Cs2CrO4 in Pnma; r2SCAN shifted to the HSE06 gap; static index of refraction (electronic only): 1.82; ε_inf: 3.32; n(589 nm): 1.87; birefringence Δn at long wavelengths: 0.009; birefringence Δn at 589 nm: 0.011; reciprocal dispersive power: 24 [experiment: refractive index 1.762 (powder, at 589 nm, greatest principal value, grain immersion in white light)]
strontium dioxide in Pnma, #62; r2SCAN shifted to the HSE06 gap; static index of refraction (electronic only): 1.69; ε_inf: 2.86; n(589 nm): 1.71; birefringence Δn at long wavelengths: 0.175; birefringence Δn at 589 nm: 0.180; reciprocal dispersive power: 54
V2AlNa3O8 in P-3m1, #164; r2SCAN shifted to the HSE06 gap; static index of refraction (electronic only): 1.89; ε_inf: 3.58; n(589 nm): 1.94; birefringence Δn at long wavelengths: 0.102; birefringence Δn at 589 nm: 0.107; reciprocal dispersive power: 26
ScNaAs2O7 in C2, #5; r2SCAN shifted to the HSE06 gap; static index of refraction (electronic only): 1.73; ε_inf: 3.01; n(589 nm): 1.76; birefringence Δn at long wavelengths: 0.023; birefringence Δn at 589 nm: 0.023; reciprocal dispersive power: 47
CsCeC2O6 in C2/c, #15; r2SCAN+U shifted to the HSE06 gap; static index of refraction (electronic only): 1.63; ε_inf: 2.65; n(589 nm): 1.64; birefringence Δn at long wavelengths: 0.092; birefringence Δn at 589 nm: 0.095; reciprocal dispersive power: 67
NpYTl2Se4 in P2/m, #10; r2SCAN+rVV10 shifted to the HSE06 gap; static index of refraction (electronic only): 2.74; ε_inf: 7.51; n(589 nm): 2.89; birefringence Δn at long wavelengths: 0.110; birefringence Δn at 589 nm: 0.429; direct-transition absorption onset at α = 1 × 10⁴ cm⁻¹: 1.84 eV
NaBaPO4 in P3m1; r2SCAN shifted to the HSE06 gap; static index of refraction (electronic only): 1.66; ε_inf: 2.76; n(589 nm): 1.67; birefringence Δn at long wavelengths: 0.021; birefringence Δn at 589 nm: 0.022; reciprocal dispersive power: 67
InYPbCl6 in P-31c, #163; r2SCAN+rVV10 shifted to the HSE06 gap; static index of refraction (electronic only): 1.90; ε_inf: 3.63; n(589 nm): 1.97; birefringence Δn at long wavelengths: 0.049; birefringence Δn at 589 nm: 0.052; reciprocal dispersive power: 20
Rb2NpS3 in C2/m; r2SCAN+rVV10 shifted to the HSE06 gap; static index of refraction (electronic only): 2.12; ε_inf: 4.49; n(589 nm): 2.25; birefringence Δn at long wavelengths: 0.143; birefringence Δn at 589 nm: 0.247; direct-transition absorption onset at α = 1 × 10⁴ cm⁻¹: 2.61 eV
cuprite red copper oxide; r2SCAN shifted to the HSE06 gap; static index of refraction (electronic only): 2.59; ε_inf: 6.70; n(589 nm): 2.83; direct-transition absorption onset at α = 1 × 10⁴ cm⁻¹: 2.67 eV; calculated excess of the optical onset over the energy gap: 0.64 eV; direct-transition absorption onset at α = 10 × 10⁴ cm⁻¹: 2.86 eV [experiment: refractive index 2.85 (cuprite, at 671 nm), electronic permittivity 6.46]
NH4NO3 in P-421m, #113; r2SCAN+rVV10 shifted to the HSE06 gap; static index of refraction (electronic only): 1.60; ε_inf: 2.57; n(589 nm): 1.62; birefringence Δn at long wavelengths: 0.149; birefringence Δn at 589 nm: 0.159; reciprocal dispersive power: 45 [experiment: refractive index 1.585 (tetragonal, at 589 nm, greatest principal value)]
BiYSrBaO6 in F-43m, #216; r2SCAN shifted to the HSE06 gap; static index of refraction (electronic only): 1.97; ε_inf: 3.90; n(589 nm): 2.02; reciprocal dispersive power: 30; direct-transition absorption onset at α = 1 × 10⁴ cm⁻¹: 4.59 eV; calculated excess of the optical onset over the energy gap: 0.62 eV
Re2Cs3OF10 in I4/mmm, #139; r2SCAN shifted to the HSE06 gap; static index of refraction (electronic only): 1.68; ε_inf: 2.84; n(589 nm): 1.80; birefringence Δn at long wavelengths: 0.451; birefringence Δn at 589 nm: 0.697; direct-transition absorption onset at α = 1 × 10⁴ cm⁻¹: 3.07 eV
Sn3PS4Cl3 in R3; r2SCAN+rVV10 shifted to the HSE06 gap; static index of refraction (electronic only): 2.29; ε_inf: 5.24; n(589 nm): 2.44; birefringence Δn at long wavelengths: 0.220; birefringence Δn at 589 nm: 0.302; reciprocal dispersive power: 11
MoNb4Ba7O20 in P3m1, #156; r2SCAN shifted to the HSE06 gap; static index of refraction (electronic only): 2.03; ε_inf: 4.14; n(589 nm): 2.08; birefringence Δn at long wavelengths: 0.046; birefringence Δn at 589 nm: 0.050; reciprocal dispersive power: 32
cesium hexafluoroiodate(V) in R-3, #148; r2SCAN shifted to the HSE06 gap; static index of refraction (electronic only): 1.65; ε_inf: 2.71; n(589 nm): 1.68; birefringence Δn at long wavelengths: 0.011; birefringence Δn at 589 nm: 0.008; reciprocal dispersive power: 27
Zn2LaCsCl8 in R-3, #148; r2SCAN+rVV10 shifted to the HSE06 gap; static index of refraction (electronic only): 1.73; ε_inf: 2.98; n(589 nm): 1.75; birefringence Δn at long wavelengths: 0.015; birefringence Δn at 589 nm: 0.016; reciprocal dispersive power: 44
Cd2PbCl6 in P-31m, #162; r2SCAN shifted to the HSE06 gap+SOC; static index of refraction (electronic only): 1.95; ε_inf: 3.80; n(589 nm): 2.01; birefringence Δn at long wavelengths: 0.012; birefringence Δn at 589 nm: 0.012; reciprocal dispersive power: 20
CoF2 in P42/mnm; r2SCAN+U shifted to the HSE06 gap; static index of refraction (electronic only): 1.54; ε_inf: 2.38; n(589 nm): 1.55; birefringence Δn at long wavelengths: 0.019; birefringence Δn at 589 nm: 0.019; reciprocal dispersive power: 67 [experiment: refractive index 1.547 (at 589 nm, greatest principal value), electronic permittivity 2.25 (rutile, single crystal, in the basal plane, 300 K, infrared reflectivity)]
Ba5As2OS in Cmc21, #36; r2SCAN+rVV10 shifted to the HSE06 gap; static index of refraction (electronic only): 2.62; ε_inf: 6.87; n(589 nm): 3.01; birefringence Δn at long wavelengths: 0.046; birefringence Δn at 589 nm: 0.241; direct-transition absorption onset at α = 1 × 10⁴ cm⁻¹: 1.19 eV
PbZnCs2 in Cmcm, #63; r2SCAN shifted to the HSE06 gap; static index of refraction (electronic only): 3.29; ε_inf: 10.8; n(589 nm): 3.68; birefringence Δn at long wavelengths: 0.799; birefringence Δn at 589 nm: 1.747; direct-transition absorption onset at α = 1 × 10⁴ cm⁻¹: 0.97 eV
TlIF6 in R-3m, #166; r2SCAN shifted to the HSE06 gap+SOC; static index of refraction (electronic only): 1.79; ε_inf: 3.19; n(589 nm): 1.84; birefringence Δn at long wavelengths: 0.008; birefringence Δn at 589 nm: 0.018; reciprocal dispersive power: 20
Ra2PoSe2 in I4/mmm, #139; r2SCAN shifted to the HSE06 gap+SOC; static index of refraction (electronic only): 2.58; ε_inf: 6.64; n(589 nm): 2.92; birefringence Δn at long wavelengths: 0.644; birefringence Δn at 589 nm: 0.927; direct-transition absorption onset at α = 1 × 10⁴ cm⁻¹: 2.13 eV
marrite (PbAgAsS3); r2SCAN shifted to the HSE06 gap; static index of refraction (electronic only): 2.88; ε_inf: 8.31; n(589 nm): 3.30; birefringence Δn at long wavelengths: 0.163; birefringence Δn at 589 nm: 0.247; direct-transition absorption onset at α = 1 × 10⁴ cm⁻¹: 2.30 eV